DFT results

We ran r2SCAN+U on MnTaNbO6 (P42nm) (remark: has imaginary modes; without LO-TO splitting) and found that its maximum zone-center phonon frequency (no LO-TO splitting) is 867 1/cm.
We ran r2SCAN meta-GGA on Ga₄HgP₄Te (R3m) ((0001) plane strained biaxially by -3.6%) (remark: without LO-TO splitting) and found that its maximum zone-center phonon frequency (no LO-TO splitting) is 382 1/cm.
When AlZr₂ (I4/mcm) (+4.5% strain along [100], no Poisson relaxation) is calculated with EAM (force field) (remark: without LO-TO splitting), the maximum zone-center phonon frequency (no LO-TO splitting) is 352 1/cm.
We ran r2SCAN meta-GGA on BaMgS₂O₈ (R3̄) (remark: without LO-TO splitting) and found that its maximum zone-center phonon frequency (no LO-TO splitting) is 1167 1/cm.
When Al₅Ag₃ (P6̄m2) is calculated with EAM (force field) (remark: without LO-TO splitting), the maximum zone-center phonon frequency (no LO-TO splitting) is 267 1/cm.
When PtBa₄P (P2/m) ((010) plane strained biaxially by +0.5%) is calculated with r2SCAN meta-GGA (remark: without LO-TO splitting), the maximum zone-center phonon frequency (no LO-TO splitting) is 208 1/cm.
We ran r2SCAN meta-GGA on Ag3SbO4 (P4122) (remark: has imaginary modes; without LO-TO splitting) and found that its maximum zone-center phonon frequency (no LO-TO splitting) is 632 1/cm.
When Ga₄Cd₅Au (R3̄m) is calculated with PET-MAD-S 1.6 (machine-learned potential) (remark: without LO-TO splitting), the maximum zone-center phonon frequency (no LO-TO splitting) is 136 1/cm.
When FeOSe (P2₁/c) is calculated with r2SCAN+U (remark: without LO-TO splitting), the maximum zone-center phonon frequency (no LO-TO splitting) is 542 1/cm.
When Ge(TeO3)2 (P21/c) is calculated with r2SCAN meta-GGA (remark: without LO-TO splitting), the maximum zone-center phonon frequency (no LO-TO splitting) is 795 1/cm.
We ran PET-OMat-S (machine-learned potential) on Au₂CaSi₂ (I4/mmm) (at the lattice parameters of CaAu₂Ge₂) (remark: without LO-TO splitting) and found that its maximum zone-center phonon frequency (no LO-TO splitting) is 342 1/cm.
When Be2Zn3CdSe2Te4 (C2) (-1% uniaxial strain along [100]) is calculated with DFT (PBEsol) (remark: without LO-TO splitting), the maximum zone-center phonon frequency (no LO-TO splitting) is 469 1/cm.
We ran N12 on rocksalt calcia (Fm3̄m) (remark: without LO-TO splitting) and found that its maximum zone-center phonon frequency (no LO-TO splitting) is 267 1/cm. In the lab, it shows a highest zone-centre phonon of 295 cm⁻¹ (infrared dielectric response).
When Mn₂Ca₃O₆ (I4/mmm) is calculated with r2SCAN+U (remark: has imaginary modes; without LO-TO splitting), the maximum zone-center phonon frequency (no LO-TO splitting) is 644 1/cm.
We ran r2SCAN meta-GGA on LiF₂ (P1̄) (remark: without LO-TO splitting) and found that its maximum zone-center phonon frequency (no LO-TO splitting) is 839 1/cm.
We ran r2SCAN meta-GGA on InAg₂Hf (P2/m) (remark: doubtful; without LO-TO splitting) and found that its maximum zone-center phonon frequency (no LO-TO splitting) is 174 1/cm.